CoNi$_{2}$Sn$_{4}$ in #166, zinc-for-nickel substitution (Zn$_{\mathrm{Ni}}$), site fraction 1/8 | HSE | density of states within about 0.4 eV of the Fermi level: 0.359 states/eV per atom
CoGa$_{2}$ in #123 | AM05 | density of states within about 0.4 eV of the Fermi level: 0.523 states/eV per atom
ordered Mg$_{0.375}$Hg$_{0.375}$Zn$_{0.25}$O in #99, using the Mg$_{3}$Cd$_{3}$Zn$_{2}$O$_{8}$ cell parameters | HSE | density of states within about 0.4 eV of the Fermi level: 0.031 states/eV per atom
ordered Pd$_{3}$Se$_{0.5}$S$_{0.5}$ in #12, 2/2 superlattice | GGA-PBEsol | density of states within about 0.4 eV of the Fermi level: 0.574 states/eV per atom
rock-salt CTa in #225, palladium-for-tantalum substitution (Pd$_{\mathrm{Ta}}$), site fraction 1/16 | GGA-PBEsol | density of states within about 0.4 eV of the Fermi level: 0.375 states/eV per atom
hcp Ni | WC | density of states within about 0.4 eV of the Fermi level: 1.667 states/eV per atom | spin polarisation near the Fermi level: -67.85 % | largest spin moment on one atom: 0.639 μB [experimental value: Ni (Fm-3m): ordered moment 0.62 μB (for Ni, neutron scattering)]
CoFe$_{5}$Pt$_{6}$ in #65 | GGA-PBEsol | density of states within about 0.4 eV of the Fermi level: 0.824 states/eV per atom | spin polarisation near the Fermi level: -38.41 % | largest spin moment on one atom: 2.940 μB
Y2CuO4 in I4/mmm | r²SCAN | density of states within about 0.4 eV of the Fermi level: 0.107 states/eV per atom
Nb$_{2}$TaV$_{2}$ in #63 | HSE (remark: doubtful: it relaxed to a cell whose proportions differ from the given one's by over 8%) | density of states within about 0.4 eV of the Fermi level: 1.107 states/eV per atom | highest zone-centre vibration of the computed cell: 244.0 cm⁻¹ | energy of mixing from Ta3V2 and Nb3V2 in the I4/mmm structure: 4.600 meV/atom
ordered VSe$_{1.75}$S$_{0.25}$ in #156, NSP calculation | rVV10 | density of states within about 0.4 eV of the Fermi level: 0.728 states/eV per atom | energy relative to the ferromagnetic start: 35.51 meV per V atom
BPt in #139 | r²SCAN | density of states within about 0.4 eV of the Fermi level: 0.107 states/eV per atom
FeCo4Ni8 in C2/m | HSE12 | density of states within about 0.4 eV of the Fermi level: 0.288 states/eV per atom | spin polarisation near the Fermi level: -33.07 % | largest spin moment on one atom: 3.390 μB
Cu$_{2}$F$_{7}$K$_{3}$ in #139 | SCAN+rVV10 | density of states within about 0.4 eV of the Fermi level: 0.173 states/eV per atom | spin polarisation near the Fermi level: -99.61 % | largest spin moment on one atom: 0.785 μB
Cd$_{2}$Se$_{3}$Sn$_{5}$Te$_{4}$ in #44 | r²SCAN | density of states within about 0.4 eV of the Fermi level: 0.136 states/eV per atom
CoTi$_{3}$ in #63, neutral titanium vacancy (V$_{\mathrm{Ti}}$) (14-fold site), supercell size: 24 atoms | r²SCAN | density of states within about 0.4 eV of the Fermi level: 1.216 states/eV per atom
Ti2Ni9Zn in P4/mmm, neutral Zn vacancy, 48-atom cell | GGA-PBEsol | density of states within about 0.4 eV of the Fermi level: 0.905 states/eV per atom | spin polarisation near the Fermi level: -22.49 % | net spin moment of the cell: 5.492 μB | largest spin moment on one atom: 0.447 μB
AuPt$_{9}$Rh$_{2}$ in #123 | HSE | density of states within about 0.4 eV of the Fermi level: 0.985 states/eV per atom
AlTa$_{2}$Zn in #38 | BEEF-vdW | density of states within about 0.4 eV of the Fermi level: 0.501 states/eV per atom
Nb$_{3}$O$_{8}$Pd in #8, using the Nb$_{3}$NiO$_{8}$ cell parameters | r2SCAN+rVV10 | density of states within about 0.4 eV of the Fermi level: 0.284 states/eV per atom
Co$_{4}$Ge$_{4}$Zr$_{3}$ in #71 | DFT-LDA | density of states within about 0.4 eV of the Fermi level: 0.757 states/eV per atom
SrCa5Pt3Li3 in Cm, at 2 GPa | r2SCAN+SOC (remark: doubtful: the average over energy may be far from the value at the Fermi level itself, and can even change the other way) | density of states within about 0.4 eV of the Fermi level: 0.524 states/eV per atom
Ti3CoIr2Al6 in Cmmm | OFR2 | density of states within about 0.4 eV of the Fermi level: 0.653 states/eV per atom
MoNbW$_{10}$ in #2 | GGA-PBEsol | density of states within about 0.4 eV of the Fermi level: 0.456 states/eV per atom | shear modulus (Hill average): 148.9 GPa | Young's modulus (Hill average): 384.6 GPa | Poisson's ratio (Hill average): 0.291 | longitudinal speed of sound in a polycrystal: 5.335 km/s | transverse speed of sound in a polycrystal: 2.894 km/s
Fe$_{2}$SiZn in #123 | r²SCAN | density of states within about 0.4 eV of the Fermi level: 0.758 states/eV per atom | spin polarisation near the Fermi level: -58.82 % | largest spin moment on one atom: 2.168 μB